DFT results

layered LiCrO2 (R-3m)
functional: HSE06
mean atomic volume: 9 Å3/atom
lab value: volume 8.76 Å³/atom (diffraction)

HNiSiTi (P-6m2)
functional: PBEsol
mean atomic volume: 10 Å3/atom

rutile ZnF2 (P42/mnm)
functional: PET-OMAD-S (machine-learned potential)
mean atomic volume: 12 Å3/atom
lab value: volume 11.56 Å³/atom (293 K, diffraction)

AsI2PbY (P-6m2)
functional: rVV10
mean atomic volume: 45 Å3/atom

nichromite (Cr2NiO4)
functional: r2SCAN
mean atomic volume: 10 Å3/atom
lab value: volume 10.24 Å³/atom (302 K, diffraction)

Li5Fe4As4 (P4mm)
functional: r2SCAN
mean atomic volume: 15 Å3/atom

GeIrTi (Pnma)
functional: r2SCAN
mean atomic volume: 15 Å3/atom

AlOSc3 (Pm-3m)
functional: r2SCAN
mean atomic volume: 17 Å3/atom

Cs2KHF2 (I4/mmm)
functional: r²SCAN+rVV10
mean atomic volume: 25 Å3/atom

ILuO (P4/nmm)
functional: PBE
mean atomic volume: 26 Å3/atom
lab value: volume 22.80 Å³/atom (293 K, diffraction)

ClEu4HN2 (R-3m)
functional: r2SCAN
mean atomic volume: 19 Å3/atom

T2-Al2C2Mg (P-3m1), ε_biax = -1.6% in the (11-20) plane
functional: PBEsol
mean atomic volume: 11 Å3/atom
lab value: unstrained Al2C2Mg (P-3m1): volume 11.49 Å³/atom (298 K, diffraction)